With HSE06 hybrid DFT, we obtain for orthorhombic Am$_3$AsSe$_2$ (Immm) a calculated gap of one spin of 1.72 eV. With HSE06 hybrid DFT, we obtain for a germanium-on-zinc antisite defect (Ge_Zn) in kesterite Ag2ZnGeS4 (remark: further charges may be stable) a transition level above valence band (+2/0) of 1.12 eV and a transition level below conduction band (+2/0) of 1.04 eV. Calculations on CeIrIn5 (P4/mmm) with r2SCAN meta-GGA yield a volume of 23.7 Å³/atom. Calculations on cubic double perovskite Ba$_2$MgWO$_6$ (geometry: r2SCAN) with r2SCANh yield a calculated band gap of 4.13 eV. With PBEsol+DMFT at 600 K with a fixed double counting, we obtain for tetragonal Fe$_6$AlGe (P4/mmm) (double counting: fixed, bands: pbesol, kelvin: 600) a magnetic ions' share of the states at the poorer edge of the gap by DMFT, taken as 0 if there is no gap or a wide band sets it of 0.00 %. With DD-RSH-CAM, we obtain for a barium interstitial in orthorhombic BaHfF$_6$ (Cmme) (remark: further charges may be stable) a transition level above valence band (+2/+1) of 10.48 eV, a transition level below conduction band (+2/+1) of 2.78 eV, a transition level above valence band (+1/0) of 11.07 eV and a transition level below conduction band (+1/0) of 2.19 eV. Calculations on rhombohedral Rb$_3$Y$_3$PuS$_8$ (R$\bar{3}$m) with r2SCAN+rVV10 yield a mean Bader charge (Rb) of 0.82 e, a mean Bader charge (Y) of 2.04 e, a mean Bader charge (Pu) of 1.97 e and a mean Bader charge (S) of -1.32 e. Calculations on the (110) tetragonal BeCdSi$_2$As$_4$ surface (I$\bar{4}$) (CdSiAs$_2$-terminated, with As beneath, from the bulk band edges) with HSE06 hybrid DFT yield a surface electron affinity of 3.53 eV. Calculations on Nb2MoO8 (P1) with r2SCAN meta-GGA yield a spontaneous polarisation of 34.9 μC/cm², a switching barrier upper bound of 48.3 meV/atom, a polar well depth upper bound of 48.3 meV/atom, an ideal switching field upper bound of 26.9 MV/cm and a non-polar reference's energy above the crystal of 48.3 meV/atom. With r2SCAN meta-GGA, we obtain for tetragonal TiRhIr$_2$ (P4/mmm) (remark: metallic, and in good metals electrons carry most of the heat) a bulk over shear modulus of 1.74, a longitudinal sound speed of 5.78 km/s, a transverse sound speed of 3.30 km/s, a mean sound speed of 3.66 km/s, a Debye temperature of 451 K and a minimum lattice thermal conductivity of 1.2 W/(m K). With GGA-PBEsol, we obtain for monoclinic Sr$_2$P$_2$O$_7$ (C2/m) a static dielectric constant of 8.2. As measured, Sr2P2O7 (α, Pnma) has a static permittivity of 7.1 (ceramic, at microwave frequency). Calculations on LiTaPtZn (F-43m) with DFT-LDA yield a formation energy of -0.45 eV/atom. With r2SCAN meta-GGA, we obtain for tetragonal La$_2$Rh$_2$Pd$_2$BiSbAs$_2$ (P4mm) (superlattice with a 1 + 1 repeat) a density of states within about 0.4 eV of the Fermi level of 0.415 states/eV per atom. Calculations on the arsenic vacancy in orthorhombic NaW$_2$O$_5$(AsO$_4$) (P2$_1$2$_1$2$_1$) with r2SCAN with HSE06 band edges (remark: further charges may be stable) yield a transition level above valence band (+1/0) of 1.36 eV, a transition level below conduction band (+1/0) of 1.86 eV, a transition level above valence band (0/-1) of 1.61 eV and a transition level below conduction band (0/-1) of 1.61 eV. With r2SCAN meta-GGA, we obtain for titanite-type CaAlSiO$_4$F an electron effective mass of 0.50 m_e. With r2SCAN meta-GGA, we obtain for Mg12Zn2In3Ga (P-6) a density of states within about 0.4 eV of the Fermi level of 0.361 states/eV per atom. Calculations on Ta$_3$Lu/a-HfO$_2$ with r2SCAN with HSE06 band edges (remark: a learned potential made the glass; doubtful) yield a hole barrier of 4.44 eV. With HSE06 hybrid DFT, we obtain for pyrite-type NiSe$_2$ a formation energy of -0.54 eV/atom. As measured, NiSe2 (Pa-3) has a formation enthalpy of -0.3762 eV/atom (298 K, quoted from Gmelin's Handbook of Inorganic Chemistry). With r2SCAN meta-GGA, we obtain for orthorhombic Sc$_2$NiAs (Amm2) a field gradient Vzz (Ni) of -1.36 ×10²¹ V/m², a field gradient's asymmetry (Ni) of 0.54, a quadrupole coupling size (Ni) of 5.32 MHz, a highest NQR line (Ni) of 2.79 MHz, a field gradient Vzz (As) of -4.36 ×10²¹ V/m² and a field gradient's asymmetry (As) of 0.20. With r2SCAN meta-GGA, we obtain for orthorhombic La$_2$AlWN$_5$ (Imm2) a formation energy of -1.28 eV/atom. With r2SCAN+rVV10, we obtain for LiGeN (P63mc) an electron density of states mass of 1.1 m_e, an effective density of conduction states at 300 K of 2.9e+19 per cm³, a distance to the next conduction band of 0.56 eV, a hole mass of 0.92 m_e, a hole density of states mass of 6.3 m_e and an effective density of valence states at 300 K of 4e+20 per cm³. With r2SCAN meta-GGA, we obtain for hexagonal Ni$_3$Pd (P6$_3$/mmc) a density of 9.97 g/cm³, an energy above competing phases of 80 meV/atom, a cohesive energy of 4.44 eV/atom and a states at Fermi level of 1.28 per eV per atom. Calculations on hexagonal ZrAlB$_4$ (P6/mmm) with r2SCAN meta-GGA yield a plasma frequency of 5.41 eV, a rms Fermi velocity of 7.56 ×10⁵ m/s, a resistivity times mean free path of 13.6 ×10⁻¹⁶ Ω m², a lowest plasma frequency of 5.31 eV, a highest plasma frequency of 5.46 eV and a resistivity times mean free path along best axis of 12.7 ×10⁻¹⁶ Ω m². Calculations on β-GaSe with optB86b-vdW yield a volume of 25.0 Å³/atom. Measurements on it find a volume of 24.24 Å³/atom (diffraction). Calculations on Ni(111) on MgWO4(010) (wolframite structure) with r2SCAN+rVV10 with HSE06 band edges yield an electron barrier of 0.78 eV. Calculations on RbBrF2 (R-3m) with r2SCAN meta-GGA yield an electron effective mass of 1.16 m_e. With r2SCAN+SOC, we obtain for p-type carriers in orthorhombic Mg$_3$HgS$_4$ (Pmn2$_1$) a Seebeck coefficient at 300 K (doping 1e+18 per cm³) of 626 μV/K, a Seebeck coefficient at 300 K (doping 1e+19 per cm³) of 430 μV/K, a Seebeck coefficient at 300 K (doping 1e+20 per cm³) of 248 μV/K and a Seebeck coefficient at 300 K (doping 1e+21 per cm³) of 108 μV/K. With r2SCAN+rVV10, we obtain for PmHBr2 (R3m) an electron effective mass of 1.50 m_e. Calculations on the calcium vacancy in clinopyroxene CaZnGe$_2$O$_6$ with HSE06 hybrid DFT (remark: further charges may be stable) yield a transition level above valence band (+2/0) of 0.60 eV, a transition level below conduction band (+2/0) of 3.90 eV, a transition level above valence band (0/-1) of 0.81 eV, a transition level below conduction band (0/-1) of 3.69 eV, a transition level above valence band (-1/-2) of 1.12 eV and a transition level below conduction band (-1/-2) of 3.38 eV. With r2SCAN meta-GGA, we obtain for orthorhombic Ca$_5$LaGa$_6$ (Cmmm) a field gradient Vzz (La) of -1.64 ×10²¹ V/m², a field gradient's asymmetry (La) of 0.45, a quadrupole coupling size (La) of 8.17 MHz and a highest NQR line (La) of 1.71 MHz. Calculations on PtSi on BeTe(001) with r2SCAN with HSE06 band edges (remark: this method failed a lab check: a barrier's change between two contacts on one III–V crystal; this method failed a lab check: a barrier's change between two nitrides or other such compounds on Si or Ge) yield an electron barrier of 2.01 eV and a hole barrier of 0.395 eV. With G0W0+BSE, we obtain for monoclinic NaP$_3$O$_8$ (C2/m) a binding energy of the lowest direct exciton of 1.524 eV and a refractive index at 589 nm with excitons of 1.595.